Task: estimate the HSE06 result for tetragonal WAl₈ (I4/mmm) (+2% biaxial strain parallel to (001)).
Answer: mean atomic volume 16.1 Å3/atom

Q: What does r2SCAN give for a random alloy of Ta1.5Sb0.5O5 (C2/c)?
A: The mixing enthalpy ΔH_mix is -7.9 meV atom⁻¹, the Ω (regular solution model) is -0.147 eV per shared site, the ρ_calc is 8.24 g/cc and the excess volume relative to Vegard's law is 0.0 %.

Task: estimate the HSE06 result for orthorhombic SrAu₂GeO₄ (I222).
Answer: computed minimum direct energy gap 2.225 eV

Q: What does HSE06 give for BaZn2GeAs (I4mm)?
A: The wavenumber of the lowest-lying optical phonon at the Brillouin zone centre (negative if imaginary) is -55.86 cm^-1.

Q: What does r2SCAN give for orthorhombic SrAu₆InSb₂ (Cmcm)?
A: The absolute value of eQV_zz/h at the indium nucleus is 381 MHz, the highest NQR transition frequency for In is 61.8 MHz, the electric field gradient Vzz at Sb is -10.7 ×10²¹ V/m², the η of the EFG at Sb is 0.20, the absolute value of eQV_zz/h at the antimony nucleus is 140 MHz and the highest NQR transition frequency for Sb is 41.7 MHz.

Task: estimate the r2SCAN result for monoclinic LaRhSn (C2/m).
Answer: mean Bader atomic volume of lanthanum 23.0 Å3, mean Bader atomic volume of rhodium 23.0 Å3 and mean Bader atomic volume of tin 27.4 Å3

Task: estimate the r2SCAN result for cubic PdSbTe (P2₁3).
Answer: Eliashberg coupling constant λ 0.34, relative contribution of the three lowest phonon branches to λ 15 %, superconducting transition temperature 0.00 K, superconducting Tc from anisotropic theory 0.00 K, phonon-enhanced Sommerfeld coefficient 4.0 mJ/(K² mol of formula units) and density of states at the Fermi level for both spins 0.43 per eV per atom
When PdSbTe (cobaltite type) is measured, the superconducting temperature is 1.2 K (approximate).

Task: estimate the HSE06 result for tetragonal RbPaV₂O₇ (P4/mmm).
Answer: computed smallest direct gap 2.15 eV and computed band gap including spin-orbit coupling 2.05 eV

Task: estimate the r2SCAN with spin–orbit coupling result for orthorhombic VNi₁₄Rh (Amm2).
Answer: orbital magnetic moment of vanadium with spins along the b axis -0.009 Bohr magnetons and m_orb(V) for M ∥ c -0.012 Bohr magnetons

Task: estimate the HSE06 result for rhombohedral B₆O (R3̄m).
Answer: computed smallest direct gap 2.80 eV and computed band gap including spin-orbit coupling 2.80 eV

Task: estimate the MACE-MPA-0 (machine-learned potential) result for TiIr (Pmma).
Answer: wavenumber of the lowest-lying optical phonon at the Brillouin zone centre (negative if imaginary) 77.80 cm^-1

Task: estimate the PBEsol result for BAl3P3Sb (Pmm2).
Answer: computed bandgap 0.00 eV

Task: estimate the SevenNet-l3i5 (machine-learned potential) result for orthorhombic Pd₅Sn (Cmmm).
Answer: ΔHf -0.35 eV per atom

Task: estimate the WC result for trigonal Sc₂AuGa₃ (P3m1).
Answer: near-Fermi-level density of states (DOS, window half-width ≈ 0.2 eV) 0.260 states/eV per atom

Task: estimate the r2SCAN result for triclinic RuSi₄P₄ (P1).
Answer: computed bandgap 1.66 eV
In the lab, it shows a band gap of 1.9 eV (powder, diffuse reflectance).

Q: What does r2SCAN+U give for rhombohedral Al₃MoO₆ (R3̄)?
A: The mean atomic volume is 9.4 Å3/atom.

Q: What does r2SCAN+rVV10 with HSE06 band edges give for a Ca-for-La substitution in orthorhombic La₂MgZnTe₅ (Cmc2₁) (Wyck. 4a, frac. coords. 0 0.11 0, most defect-favoring growth limit)?
A: The defect formation energy E^f for a mid-gap Fermi level is 0.44 eV.

Q: What does r2SCAN+rVV10 give for tetragonal BaLaMn₂Se₅ (P4/mmm)?
A: The abs. cross section per particle volume (small sphere in water, 400–700 nm) is 7.3 μm²/μm³ and the abs. cross section per particle volume (small sphere in water, 700–1350 nm) is 4.5 μm²/μm³.

Q: What does r2SCAN give for trigonal Mg₂Zr₄CN (P3̄m1)?
A: The bulk modulus B is 100 GPa.

Q: What does r2SCAN give for monoclinic InAs₃O₉ (Cc)?
A: The mean atomic volume is 14.7 Å3/atom.

Q: What does r2SCAN+rVV10 shifted to the HSE06 gap give for orthorhombic CaSn₂S₄ (Ama2)?
A: The computed absorption edge offset above Eg is 0.46 eV, the direct absorption edge (α = 10 μm⁻¹) is 2.43 eV, the optical absorption coefficient for vertical transitions at a wavelength of 589 nm is 0.00 per μm and the theoretical maximum power conversion efficiency of a 0.5 μm thick solar cell from direct absorption is 11.7 %.

Q: What does r2SCANh give for MgCr2O4 (Cmcm)?
A: The mean atomic volume is 9.3 Å3/atom.
As measured, MgCr2O4 (Fd-3m) has a volume of 10.33 Å³/atom (diffraction).

Task: estimate the r2SCAN result for rhombohedral Ti₃Rh₄In (R3̄m).
Answer: mean Bader atomic volume of titanium 9.4 Å3, mean Bader atomic volume of rhodium 19.4 Å3 and mean Bader atomic volume of indium 17.2 Å3

Q: What does r2SCAN give for double perovskite Sr₂CaTeO₆?
A: The shear modulus μ is 64.6 GPa, the elastic modulus (E) is 165 GPa, the Poisson's ratio is 0.27, the ρ_calc is 5.23 g/cc, the B is 121 GPa and the elastic anisotropy (universal index) is 0.18.

Q: What does r2SCAN give for rhombohedral PdPt₂In₄ (R3̄m)?
A: The density of states at the Fermi level with spin-orbit coupling is 0.46 per eV per atom.

Task: estimate the r2SCAN+rVV10 result for orthorhombic Ba₄SbOTe (Cmcm).
Answer: lightness in the CIE L*a*b* color space 58, CIELAB a* (+ red, − green) -6, b* (CIELAB color) 0.00 and CIELAB chroma C* 6

Task: estimate the r2SCAN+rVV10 result for (SiO₂)₀.₅₇₁(Li₂O)₀.₁₄₃(SrO)₀.₂₈₆ glass (remark: a learned potential made the glass).
Answer: density d 3.11 g/cc

Task: estimate the r2SCAN+rVV10 with HSE06 band edges result for P2/c Lu2WO6(001) on P4/mbm KAlF4(001), fit 2.
Answer: valence band discontinuity ΔEv (positive if higher in Lu₂WO₆) 3.22 eV and conduction band discontinuity ΔEc (positive if higher in Lu₂WO₆) -1.74 eV

Task: estimate the LDA result for MgZn3O4 (Pmc21) (+4.5% shear strain between [010] and [001]).
Answer: CBM effective mass 0.22 m_e

Task: estimate the r2SCAN result for rhombohedral Li₃ScO₃ (R3̄).
Answer: net spin moment 0.00 Bohr magnetons per atom

Task: estimate the r2SCAN result for orthorhombic Fe₃Ir₁₃ (Amm2).
Answer: mean atomic volume 13.9 Å3/atom

Q: What does r2SCAN give for La2Y2Au3 (I213)?
A: The electric field gradient Vzz at La is -8.48 ×10²¹ V/m², the η of the EFG at La is 0.00, the absolute value of eQV_zz/h at the lanthanum nucleus is 42.2 MHz, the highest NQR transition frequency for La is 9.05 MHz, the electric field gradient Vzz at Y is -0.30 ×10²¹ V/m² and the η of the EFG at Y is 0.00.